Calculated properties

We ran TM on tetragonal AcCuOTe (P4/nmm, no. 129) ((001)-plane biaxial strain: +2%) and found that its volume is 21 Å³ per atom. When monoclinic Pd<sub>3</sub>Te<sub>3</sub>Se (Cm, no. 8) is calculated with r²SCAN, the volume is 23 Å³ per atom. We ran MACE-MPA-0 (machine-learned potential) on tetragonal HfV<sub>3</sub>N<sub>4</sub> (I4/mmm, no. 139) and found that its volume is 10 Å³ per atom. When monoclinic Sr<sub>5</sub>Sn<sub>2</sub> (C2/c, no. 15) is calculated with r²SCAN, the volume is 42 Å³ per atom. Measurements on ErS (Fm-3m) find a volume of 20.15 Å³/atom (diffraction). We ran r²SCAN on rock salt ErS and found that its volume is 20 Å³ per atom. When rhombohedral ordered SnSb<sub>0.2</sub>As<sub>0.8</sub> (R-3m, no. 166) is calculated with r²SCAN, the volume is 25 Å³ per atom. When SrSn2Bi (R-3m) is calculated with r2SCAN+rVV10, the volume is 30 Å³ per atom. In experiments on K3Na2SnAs3 (Cmce), the volume is 29.71 Å³/atom (diffraction). We ran r2SCAN+rVV10 on K3Na2SnAs3 (Cmce) and found that its volume is 29 Å³ per atom. We ran PET-OMat-S (machine-learned potential) on orthorhombic ZnNi<sub>5</sub> (Cmmm, no. 65) (ε_[100] = -1.5%, uniaxial) and found that its volume is 11 Å³ per atom. In the lab, unstrained ScS (Fm-3m) shows a volume of 17.23 Å³/atom (diffraction). We ran PET-MAD-S 1.6 (machine-learned potential) on rock salt ScS (Fm-3m, no. 225) (ε_[001] = -1.5%, uniaxial) and found that its volume is 18 Å³ per atom. When tetragonal Al<sub>4</sub>NP<sub>2</sub>As (P-4m2, no. 115) is calculated with r²SCAN, the volume is 18 Å³ per atom. We ran HSE on SrPb2SnTe3S (Pm) (+1% uniaxial strain along [100]) and found that its volume is 34 Å³ per atom.